First-principles data

compound; space group; system; method; result; experimental value
Mg2Hg4Se5Te; P3m1; cell parameters taken from Mg2Cd4Se5Te; r2SCAN+SOC; theoretical E_gap 0.00 eV; -
In5Ga3Sb8; C2/m; -; SevenNet-0 (machine-learned potential); formation energy 0.00 eV/atom; -
Cu2ZnGeS4; Ama2; -; SCAN; theoretical minimum direct band gap 0.656 eV; Cu2ZnGeS4 (Pmn21): smallest direct gap = 2.38 eV (300 K, electrolyte electroreflectance)
InSb2Se; C2/m; negative charge carriers (e⁻); HSE06+SOC; "maximum PF/τ at 300 K 9.7 ×10¹⁰ W/(m K² s); maximum PF/τ at 600 K 23 ×10¹⁰ W/(m K² s); maximum PF/τ at 900 K 37 ×10¹⁰ W/(m K² s)"; -
RbAuSe; Cmcm; -; r2SCAN+rVV10; "Au–Se nearest-neighbor distance 2.43 Å; Rb–Se nearest-neighbor distance 3.43 Å"; -
CsZn2BO3Cl2; R32; -1.5% biaxial strain in the (0001) plane, other dimensions held; HSE06; "theoretical minimum direct band gap 6.013 eV; total energy per atom referenced to zero strain 4.171 meV per atom; average in-plane stress (tensile positive) -1.948 GPa"; -
C8H12O4; P-1; -; r2SCAN+rVV10; "ΔE_hull 175 meV per atom; energy of cohesion 4.62 eV/atom; mass per unit volume 1.52 g/cm3"; -
Ba2Sc2Bi2As; I4/mmm; -; r2SCAN+rVV10; "R at λ = 450 nm 41 %; R at λ = 550 nm 39 %; R at λ = 633 nm 40 %; R at λ = 650 nm 39 %"; -
HfGe2SiO8; I-4m2; -; PET-OMat-S (machine-learned potential); "Voigt–Reuss–Hill shear modulus 55.59 GPa; Hill-averaged Young's modulus 150.9 GPa; elastic stiffness coefficient c11 296.2 GPa; elastic stiffness coefficient c12 53.64 GPa; elastic stiffness coefficient c13 133.5 GPa; elastic stiffness coefficient c33 409.2 GPa"; -
K3Na3MnI8; R-3m; -; r2SCAN+U+rVV10; mean atomic volume 38.8 Å³ per atom; -
Ti2MnIr2ZnAl2; P-4m2; -; r2SCAN; "3d-projected local density of states at the Fermi level per eV per titanium atom 0.37; 3d-projected local density of states at the Fermi level per eV per manganese atom 0.78; 5d-projected local density of states at the Fermi level per eV per iridium atom 0.19; 3d-projected local density of states at the Fermi level per eV per zinc atom 0.018; 3p-projected local density of states at the Fermi level per eV per aluminum atom 0.13"; -
Sc4RhLi2Ga; R-3m; -; MACE-MPA-0 (machine-learned potential); "Voigt–Reuss–Hill shear modulus 41.59 GPa; Hill-averaged Young's modulus 102.1 GPa; elastic stiffness coefficient c11 116.6 GPa; elastic stiffness coefficient c12 38.40 GPa; elastic stiffness coefficient c13 30.43 GPa; elastic stiffness coefficient c33 130.1 GPa"; -